Calculated properties

At the r²SCAN+rVV10 level, Zr3Bi2Sb [Cmcm] shows a share of sunlight that a flat surface absorbs of 49 %, a plasmonic quality −ε1/ε2 at 532 nm of 0.00, a reflectance at 532 nm of 49 % and a transmittance of daylight through a film 10 nm thick of 23 %.

At the r²SCAN level, Mg7Bi [P-6m2] shows a resistivity at 300 K of 20.9 μΩ cm.

At the r²SCAN+U level, Li2CoO3 [C2/c] shows a largest atomic moment of 0.95 μB, a magnetisation of 0.00 T and a lead of parallel spins over the best other order of -6 meV per magnetic atom.

At the r²SCAN level, LiMg2In [Fm-3m] shows a net moment of 0.00 μB per atom.

According to r²SCAN, Li4AgH3 [R-3m] has a width of the clear window above the lowest plasmon of 0.52 eV, a width of the hyperbolic range of photon energy of 2.06 eV, a chroma C* of 39, a lightness L* of 77, a redness a* of -3 and a yellowness b* of 39.

According to HSE, Na2HgS2 [P21/c] has a calculated band gap of 3.07 eV.

At the GGA-PBEsol level, MgZnSe2 [R-3m] (remark: doubtful: the gap is so narrow that the bands may be inverted) shows a hole mass (harmonic mean over directions) of 0.528 m_e.

According to r²SCAN+rVV10, LiCrS2 [I41/amd] has an energy of formation of -1.18 eV per atom.

According to r²SCAN, hexagonal monocalcium aluminate has a calculated Kane energy of the transition across the least direct gap of 0.00 eV.

At the PBE+D3(BJ) level, a sheet of TiSnS2Se2 [C2/m] (2-layer-thick film) shows a cleavage energy of 0.38 J/m².

At the r²SCAN+rVV10 level, Te2SeO7 [Pmn2_1] shows a net moment of 0.00 μB per atom.

As measured, unstrained AlN (wurtzite, P63mc) has a band gap of 6.2 eV (300 K, direct). At the revPBE level, wurtzite AlN [P63mc] (-1.2% biaxial strain in the (0001) plane) shows a calculated band gap of 4.39 eV.

According to r²SCAN, TaZr2C2N [P3m1] has an energy of formation of -1.20 eV per atom.

At the r²SCAN+rVV10 level, InNbOF4 [P2_1/c] shows a density of 4.51 g/cm³, an energy above competing phases of 10 meV/atom and a cohesive energy of 5.14 eV/atom.

At the r²SCAN+U level, FeSn(BO3)2 [R-3] shows a largest atomic moment of 3.52 μB, a magnetisation of 0.00 T and a lead of parallel spins over the best other order of 0.0 meV per magnetic atom.

According to VASP (PBEsol), Si-doped GaSb (10^20.38 cm⁻³) grown at 700 °C with an anion share of 0 (remark: in holes, at the solubility limit) has a log10 of the doping limit per cm³ of 20.44.

According to r²SCAN+rVV10, BiAuS2 [P3_121] has a net moment of 0.00 μB per atom.

At the r²SCAN level, SrGaSnH [P3m1] shows a calculated Kane energy of the transition across the least direct gap of 14.14 eV.

As measured, BN (F-43m) has a volume of 5.91 Å³/atom (diffraction). At the rev-vdW-DF2 level, boron nitride (BN) [Fmm2] shows a volume of 9.0 Å³ per atom.

According to r²SCAN+rVV10, Y2NiAs2 [P6_3/mmc] has an energy of formation of -1.43 eV per atom.

In experiments on LiNH2 (I-4), the density is 1.18 g/cm³ (tetragonal). According to r²SCAN, α-LiNH2 [I-4] has a density of 1.22 g/cm³, an energy above competing phases of -80 meV/atom and a cohesive energy of 3.32 eV/atom.

At the GGA-PBEsol level, Cu2InAlO4 [R-3m] shows a bulk modulus of 152 GPa.

As measured, CaC2 (I4/mmm) has a = 3.87, c = 6.37 Å (C11 tetragonal) and a density of 2.23 g/cm³ (I, X-ray density). At the r²SCAN level, CaC2-I [I4/mmm] shows a lattice constant a of 3.872 Å, a lattice constant c of 6.406 Å, a density of 2.216 g/cm³, a mean distance to the nearest neighbour of 1.695 Å, a shortest distance from C to its first shell of neighbours of 1.254 Å and a longest distance from C to its first shell of neighbours of 1.254 Å.

At the PET-OMat-S (machine-learned potential) level, Sc2AlN3 [P-3m1] (+2% biaxial strain in the (10-10) plane) shows a volume of 10.8 Å³ per atom.

According to r²SCAN+rVV10, Ge2Sb4SeTe7 [Cm] has a calculated smallest direct gap of 0.289 eV.

According to r²SCAN, BaCaZn2 [Pmmn] has a net moment of 0.00 μB per atom.

As measured, MgAl2H8 (P-3m1) has a formation enthalpy of -70.6 kJ/mol (at 298.15 K). At the r²SCAN+rVV10 level, MgAl2H8 [P-3m1] shows an energy of formation of -0.08 eV per atom.

According to GGA-PBEsol, OsO2 [P42/mnm] (at 7.5 GPa) has a density of states within about 0.2 eV of the Fermi level of 0.454 states/eV per atom, a shear modulus (Hill average) of 80.43 GPa, a Young's modulus (Hill average) of 224.1 GPa, an elastic constant C11 of 355.7 GPa, an elastic constant C12 of 344.1 GPa and an elastic constant C13 of 270.6 GPa.

As measured, ZrB2 (P6/mmm) has a C44 of 247.5 GPa (single crystal, 300 K), a Poisson's ratio of 0.144 (298 K) and a Debye temperature of 585 K. At the PET-OMat-S (machine-learned potential) level, AlB2-type zirconium diboride shows an elastic constant C44 of 250.6 GPa, a Poisson's ratio (Hill average) of 0.129, a longitudinal speed of sound in a polycrystal of 9.297 km/s, a transverse speed of sound in a polycrystal of 6.068 km/s and an elastic Debye temperature of 910.2 K.

At the HSEsol level, GaBPSb [P3m1] shows a calculated band gap of 1.26 eV.

At the GGA-PBE level, the Ge2Si3(100) surface [C2/m] (hydrogen-terminated film, 11.4 Å thick) shows a surface electron affinity of 3.63 eV.

According to PET-OMAD-S (machine-learned potential), TiAl2B6 [R-3m] has an energy of formation of -0.38 eV per atom.